r2SCAN+U+rVV10 run on Rb2MnSnCl6 (space group Fm-3m) finished: energy above hull = 41 meV/atom, density = 3.17 g/cm³, formation energy with spin-orbit coupling = -1.735 eV/atom
r²SCAN run on Zr2Rh2Au (space group P4/mbm) finished: states at the Fermi level = 0.66 per eV per atom
TPSS run on LiSrBi (space group Pnma), neutral point defect Bi_i, supercell size: 24 atoms finished: calculated gap between filled and empty levels = 0.000 eV
HISS run on Sm2CrMoO8 (space group I-4m2), ε_[001] = +1.5%, uniaxial (remark: doubtful: the run may have ended in a false, metastable or unconverged electronic or spin state) finished: largest spin moment on one atom = 5.387 μB
PBEsol run on CsClF2(010) slab (space group C2/m), film thickness 12.1 Å finished: surface electron affinity = 2.76 eV
r²SCAN run on SrMnSb2 (space group P4/nmm) finished: largest atomic moment = 4.16 μB, magnetisation = 0.00 T, size of the spin polarisation at Fermi level = 0.00 %, lead of parallel spins over the best other order = -316 meV per magnetic atom; vs experimental value: SrMnSb2 (orthorhombic Pnma): ordered moment = 4 μB (single crystal, for Mn, 80 K, single-crystal neutron diffraction)
r²SCAN run on Rh2S3 (space group Pbcn) finished: formation energy = -0.62 eV per atom; vs experimental value: formation enthalpy = -260 kJ/mol (298 K, thermochemical tables)
r2SCAN+rVV10 run on SrRhB (space group P4/nmm) finished: electrons per atom (filled shells, Rh 4d) = 8.2, band centre from the Fermi level (filled shells, Rh 4d) = -3.63 eV, electrons per atom (filled shells, B 2p) = 2.6, band centre from the Fermi level (filled shells, B 2p) = -3.52 eV